First-principles data

As measured, CsAu(IO3)4 (C2) has a band gap of 2.6 eV. According to HSE06, CsAu(IO3)4 in C2 has a calculated VBM–CBM gap of 3.7 eV.